Crystal, Space group, System, Theory, Atomic volume [Å^3/atom], lab value
Ti3SbH2, "P42/mmc, tetragonal", -, DFT-PBE, 13, -
LiNbP3O10H, C2, -, DFT-PBEsol, 16, -
RbMn2S4, "P2/m, monoclinic", -, DFT-PBE, 23, -
Ti3SnV2S4, "P-6m2, hexagonal", -, DFT-PBE, 15, -
CsRbCl2, "Fm-3m, cubic", -, r2SCAN+rVV10, 32, -
YGaN2, "P-4m2, tetragonal", -0.75% (110) biaxial strain, LAK, 15, -
L12 LaPd3, Pm-3m, -, DFT-r2SCAN, 19, volume 18.98 Å³/atom (diffraction)
fcc Ag, -, -, DFT-PBE, 18, volume 17.06 Å³/atom (diffraction)
CdGeN2, "R-3m, rhombohedral", -, PET-MAD-S 1.6+D3(BJ) (machine-learned potential), 11, -
Li2MgH4, "Cmmm, orthorhombic", -, DFT-r2SCAN, 10, -
Ti2TaSn, "P42/mmc, tetragonal", -, DFT-PBE, 18, -
Si-I, -, -, DFT-PBE, 21, volume 20.02 Å³/atom (diffraction)
RbBF4, "I41/amd, tetragonal", -, DFT-r2SCAN, 15, RbBF4 (Pnma): volume 15.61 Å³/atom (diffraction)
SrCu2ThS4, Pc, -, DFT-r2SCAN, 20, -
CeOs4B4, "P42/n, tetragonal", -, DFT-r2SCAN, 13, -
AgMnTe2, "Fd-3m, cubic", -, r2SCAN+rVV10, 24, -
α-Sn, "Fd-3m, cubic", +4.5% (001) biaxial strain, DFT-r2SCAN, 37, unstrained Sn (Fd-3m): volume 34.19 Å³/atom (diffraction)
ilmenite-type MgSnO3, R-3, -, DFT-PBE, 12, -
LaCuS2, "P21/c, monoclinic", -, DFT-r2SCAN, 21, volume 20.70 Å³/atom (diffraction)
AgIn3, "P63/mmc, hexagonal", -, DFT-r2SCAN, 27, -
double perovskite Ca2LuTaO6, -, -, r2SCAN+rVV10, 13, -
Dy3AgSiSe7, "P63, hexagonal", -, r2SCAN+rVV10, 23, -
LaB2N, Cmmm, -, DFT-r2SCAN, 12, -
δ-TiN, -, -, PET-MAD-S 1.6 (machine-learned potential), 10, volume 9.51 Å³/atom (diffraction)
Fe3Sc2Ga3S12, "P63, hexagonal", -, DFT-r2SCAN, 22, -
TiNbMo2, "Fm-3m, cubic", -, DFT-r2SCAN, 16, -
Cs2ZrI6, "P-3m1, trigonal", -, r2SCAN+rVV10, 43, -
NbMoN2, "Pmm2, orthorhombic", -, PET-OMat-S (machine-learned potential), 11, -
RbYS2, "R-3m, rhombohedral", -, DFT-PBEsol, 26, "volume 26.95 Å³/atom (302 K, diffraction)"
CaB3C4N, "Pmm2, orthorhombic", -, DFT-HSE06, 12, -
KCuBe2As2, "R-3m, rhombohedral", -, HSE06+D3, 17, -
Na5H(OH)4, "C2, monoclinic", -, DFT-r2SCAN, 10, -